crystal & symmetry & system & experiment & functional & cell volume per atom [Å3/atom] \\
\hline
aluminium diboride & P6/mmm & - & - & PW91 & 8.7 \\
face-centered cubic platinum & - & at 20 gigapascals & Pt (Fm-3m) at ambient pressure: volume = 15.08 Å³/atom (diffraction) & WC & 14.3 \\
CaRuGeH & P4/nmm & - & - & DFT (r2SCAN) & 16.6 \\
magnesium hexafluorostannate & Fm-3m & - & - & DFT-PBEsol & 15.5 \\
Pt2SSe3 & Pm & - & - & r2SCAN+D3(BJ) & 20.4 \\
Hg2STe & P3m1 & - & - & DFT (LDA) & 29.0 \\
Tl2Ag2SiS4 & Ibam & - & - & DFT (r2SCAN) & 23.9 \\
B1 magnesium monoxide & - & +1% equibiaxial strain in (111) & unstrained MgO (Fm-3m): volume = 9.35 Å³/atom (300 K, diffraction) & rigid-ion Morse (force field) & 9.7 \\
rock-salt titanium(III) nitride & - & under uniaxial strain of -3.6% in the [110] direction & unstrained TiN (Fm-3m): volume = 9.51 Å³/atom (diffraction) & MEAM (force field) & 9.4 \\
K4VBr6 & Im-3m & - & - & r2SCAN+U & 36.5 \\
La2AlSiH3 & Amm2 & - & - & DFT (r2SCAN) & 16.1 \\
BaLa2Se4 & I-42d & - & - & r2SCAN+rVV10 & 28.3 \\
Zr3TiPb2N2 & P3m1 & - & - & DFT (r2SCAN) & 17.3 \\
potassium cuprate(III) & Cmcm & - & volume = 17.39 Å³/atom (diffraction) & r2SCAN+rVV10 & 16.8 \\
CoCu & P-6m2 & +2.25% biaxial strain in the (10-10) plane & - & MEAM (force field) & 11.9 \\
InAl2P2As & I-4m2 & -3% equibiaxial strain in (001) & - & revTPSS & 22.3 \\
Zn2In2S5 & R3m & - & volume = 22.00 Å³/atom (diffraction) & r2SCAN+rVV10 & 21.8 \\
potassium calcium bromide & Cmcm & - & - & DFT-PBE & 33.7 \\
Mg6NiGe2H6 & P-3m1 & - & - & DFT (r2SCAN) & 12.9 \\
NaIO3 & Pnma & - & volume = 14.94 Å³/atom (diffraction) & r2SCAN+rVV10 & 14.3 \\
Mg2PN3 & Cmc21 & - & volume = 10.87 Å³/atom (diffraction) & r2SCAN+rVV10 & 10.7 \\
BaCa(CO3)2 & R3m & - & BaCa(CO3)2 (P21): volume = 13.45 Å³/atom (diffraction) & DFT (r2SCAN) & 13.3 \\
LaOs3B2 & P6/mmm & spin polarization neglected & - & DFT (r2SCAN) & 13.8 \\
B11 TiCu & - & at 1.5 gigapascals & TiCu (P4/nmm) at ambient pressure: volume = 14.22 Å³/atom (diffraction) & MACE-MPA-0 (machine-learned potential) & 14.3 \\
wurtzite mercury(II) selenide & - & - & HgSe (F-43m): volume = 28.15 Å³/atom (diffraction) & PET-OMAD-S (machine-learned potential) & 28.8 \\
Ti2CuGa & I4/mmm & - & - & DFT-PBEsol & 14.4 \\
AlBN2 & P-4m2 & +2% equibiaxial strain in (110) & - & DFT (r2SCAN) & 8.2 \\
zinc-blende cadmium(II) telluride & F-43m & +1% equibiaxial strain in (001) & unstrained CdTe (F-43m): volume = 34.01 Å³/atom (diffraction) & DFT (LDA) & 32.8 \\
Sn2O & P-3m1 & - & - & CHGNet 0.3.0 (machine-learned potential) & 21.2 \\
NaCa2Al6 & P-3m1 & - & - & DFT (r2SCAN) & 21.0 \\
aurous iodide & I41/amd & - & AuI (P42/ncm): volume = 32.48 Å³/atom (diffraction) & r2SCAN+D4 & 35.2 \\
TlAuTe2 & P4/mbm & - & - & DFT (r2SCAN) & 33.0 \\